Computed values

We ran r²SCAN+rVV10 on BaPb2As2 (R-3m) and found that its absorption cross section per unit volume of a small sphere in water from 400 to 700 nm is 5.8 μm²/μm³ and its absorption cross section per unit volume of a small sphere in water from 700 to 1350 nm is 1.4 μm²/μm³.
When Ca5In2 (R-3m) is calculated with DFT (r2SCAN), the principal EFG component V_zz at the In site is 0.27 ×10²¹ V/m², the asymmetry parameter η of the In EFG tensor is 0.00, the magnitude of the In quadrupole coupling constant is 5.11 MHz and the In NQR frequency ν_NQR (highest line) is 0.852 MHz.
We ran r²SCAN+rVV10 shifted to the HSE06 gap on ordered RbMg0.5Cd0.5Cl3 (R-3m) and found that its index of refraction at 589 nm for light polarized perpendicular to the c-axis is 1.71 and its refractive index along the c axis at 589 nm is 1.72.
We ran r²SCAN+rVV10 with HSE06 band edges on a F_{Se} center in monoclinic indium(II) selenide (optimal growth conditions for forming the defect) and found that its defect formation energy at the valence band maximum (q = +1) is -0.15 eV and its defect formation energy at the valence band maximum (q = -1) is 2.23 eV.
We ran r²SCAN with HSE06 band edges on a Sn_{Bi} center in BiMg2O2(PO4) (Pnma) and found that its charge-state transition level (+/0) referenced to the VBM is 1.69 eV, its charge-state transition level (+/0) under the CBM is 3.40 eV, its charge-state transition level (0/−) referenced to the VBM is 2.48 eV and its charge-state transition level (0/−) under the CBM is 2.60 eV.
We ran PET-OMat-S (machine-learned potential) on MgZnGa4O8 (F-43m) and found that its bulk elastic modulus is 162 GPa.
When Na2Ir(OH)6 (P-1) is calculated with r²SCAN+rVV10, the m_dh* is 7.6 mₑ, the N_v at 300 K is 5.2e+20 cm⁻³ and the energy separation to the next valence band of the same spin is 0.22 eV.
When GeSi2H (P-3m1) is calculated with r²SCAN + SOC, the energy separation of the spin-split valence bands is 0.00 meV, the k-linear spin-splitting coefficient of the valence band is 0.00 eV Å, the conduction-band spin splitting Δ_c is 0.00 meV and the conduction-band spin-splitting coefficient α is 0.00 eV Å.
We ran the study of doping limits (r²SCAN+rVV10, against HSE06's band edges) on ordered Ba0.5Ca0.5Te (R-3m) and found that its p-type Fermi level limit above E_v is -0.51 eV and its E_C − E_F at the n-type doping limit is -1.27 eV.
When yttrium magnesium rhodium silicide (Y2MgRh5Si2) (P4/mbm) is calculated with DFT (r2SCAN), the average Bader volume of Y is 14.0 Å³, the average Bader volume of Mg is 6.0 Å³, the average Bader volume of Rh is 21.9 Å³ and the average Bader volume of Si is 10.6 Å³.
We ran r²SCAN+rVV10 on AuGaBrCl3 (P1) and found that its m_h at 10° to the (001) plane normal is 0.65 mₑ, its hole mass m_h at 21 degrees from [110] is 1.7 mₑ and its hole effective mass at 20 degrees from the crystallographic a direction is 2.4 mₑ.
When a Ni_{Ag} center in barium silver arsenide (BaAgAs) (P63/mmc) is calculated with r²SCAN+rVV10 with HSE06 band edges, the zero-phonon line for electron capture in charge state 0 is 0.49 eV, the Franck–Condon shift for electron capture at charge 0 is 0.19 eV, the mean phonon energy of the q → q − 1 electron-capture transition with q = 0 is 15 meV, the lower bound on the Huang–Rhys factor S for electron capture in charge state 0 is 12.7, the classical electron capture barrier for charge state 0 is 0.11 eV and the emission peak energy for radiative electron capture in charge state 0 is 0.30 eV.
We ran DFT (r2SCAN) on palladium bismuth telluride (Pd2BiTe) (Pbcm) and found that its mean Bader effective charge Q_B of Pd is -0.27 e, its mean Bader effective charge Q_B of Bi is 0.48 e and its mean Bader effective charge Q_B of Te is 0.06 e.
We ran DFT (r2SCAN) on intermetallic ScTa2Ru (Immm) and found that its average volume per atom is 17 Å³/atom.
We ran DFT-PBEsol on BeO (P42/mnm) (-1% biaxial strain in the (001) plane) and found that its static ε_r is 7. In experiments on unstrained BeO (P63mc), the static permittivity is 6.7 (at 1 GHz).
We ran DFT (r2SCAN) on intermetallic Fe2NiGa (I4/mmm) and found that its magnetic moment per atom is 1.4 μ_B/atom. In experiments on Fe2NiGa (inverse Heusler, Hg2CuTi type, F-43m), the saturation moment per atom is 1.222 μB (SQUID magnetometry).
We ran r²SCAN+SOC on RhAsSe (P213) and found that its average volume per atom is 18 Å³/atom.
We ran MACE-MPA-0 (machine-learned potential) on MnAl2Si (P63/mmc) and found that its formation enthalpy is -0.3 eV per atom.
When PbZn3Se2Te2 (Pm) is calculated with PET-OMat-S (machine-learned potential), the wavenumber of the lowest-lying optical phonon at the Brillouin zone centre (negative if imaginary) is 27.49 cm^-1.
We ran r²SCAN + SOC on intermetallic NdCdGa (P-62m) (remark: The undoped crystal's own electrons and holes change the coefficient by 10 μV/K or more up to 10²⁰ per cm³ at 300 K, up to 10²¹ at 600 K and up to 10²¹ at 900 K, and the second set's often at heavier doping and lower temperature too. Those values, of which some even have their sign reversed, hang on the overlap, and on giving electrons and holes the same relaxation time. r2SCAN can close a real gap. In the DFT code and without spin-orbit coupling, HSE06 gives these bands no gap) and found that its thermopower of the undoped material at 300 K assuming DOS-proportional scattering is -5 uV/K, its thermopower of the undoped material at 600 K assuming DOS-proportional scattering is -8 uV/K and its thermopower of the undoped material at 900 K assuming DOS-proportional scattering is -9 uV/K.
When TlP2IO8 (C2/m) is calculated with DFT (r2SCAN), the NN P–O separation is 1.48 Å, the NN I–O separation is 2.06 Å and the NN Tl–O separation is 2.93 Å.
When potassium manganese tin iodide (KMnSnI5) (C2/c) is calculated with r²SCAN+U+rVV10, the formation enthalpy is -0.9 eV per atom.
We ran r²SCAN with HSE06 band edges on Mn on Zn's site in BaZn3V2O8(OH)2 (R-3m) (remark: further charges may be stable; By its imaginary polar vibration the perfect crystal would distort at 0 K, and these numbers are for the undistorted form) and found that its ZPL (h⁺ capture at q = 0) is 2.66 eV.
When zirconium diarsenide (Pnma) is calculated with HSE06 + SOC, the thermopower of the undoped material at 300 K assuming DOS-proportional scattering is 1 uV/K, the thermopower of the undoped material at 600 K assuming DOS-proportional scattering is 10 uV/K and the thermopower of the undoped material at 900 K assuming DOS-proportional scattering is 16 uV/K.
We ran DFT (r2SCAN) on intermetallic CrFe17Ga6 (C2) (remark: doubtful) and found that its DOS near E_F (about ±0.4 eV) is 0.575 states/eV per atom, its spin polarization near E_F is -32.05 % and its max. atomic spin moment m_s is 2.851 μ_B.
When intermetallic Hf3Mn2Ru (Cmmm) is calculated with DFT (r2SCAN), the principal EFG component V_zz at the Ru site is -1.25 ×10²¹ V/m², the asymmetry parameter η of the Ru EFG tensor is 0.34, the magnitude of the Ru quadrupole coupling constant is 13.9 MHz and the Ru NQR frequency ν_NQR (highest line) is 4.09 MHz.
When rubidium triiodide (Pnma) is calculated with r²SCAN+rVV10, the energy above the hull (EAH) is 0.0 meV atom⁻¹, the energy of cohesion is 2.20 eV per atom, the theoretical density is 4.52 g/cm3 and the E_form (SOC) is -0.895 eV per atom. Measurements on it find a formation enthalpy of -345 kJ/mol (orthorhombic).
We ran LDA (VWN) on molybdenum hemicarbide (P-31m) and found that its DOS near E_F (about ±0.2 eV) is 0.662 states/eV per atom.
When intermetallic PrCuAl (P-62m) is calculated with DFT (r2SCAN) (remark: metallic, and in good metals electrons carry most of the heat), the B/G is 2.31, the longitudinal sound velocity is 4.33 km/s, the transverse elastic wave velocity v_t is 2.27 km/s, the average sound velocity is 2.54 km/s, the Debye temperature (Θ_D) is 274 K and the minimum lattice contribution to the thermal conductivity is 0.65 W/(m·K).
When intermetallic LaPt2Al4 (Pnma) is calculated with DFT (r2SCAN), the N(E_F) is 0.35 per eV per atom.
We ran DFT (r2SCAN) on Li2Ga2GeS6 (Fdd2) and found that its 11 component of the elastic stiffness tensor in Voigt notation is 74.3 GPa, its 12 component of the elastic stiffness tensor in Voigt notation is 20.0 GPa, its 13 component of the elastic stiffness tensor in Voigt notation is 23.9 GPa, its 22 component of the elastic stiffness tensor in Voigt notation is 63.4 GPa, its 23 component of the elastic stiffness tensor in Voigt notation is 17.0 GPa and its 33 component of the elastic stiffness tensor in Voigt notation is 48.2 GPa.
When NH4FeCl3 (P1) is calculated with hybrid DFT (HSE06), the calculated direct gap E_g^dir is 3.49 eV.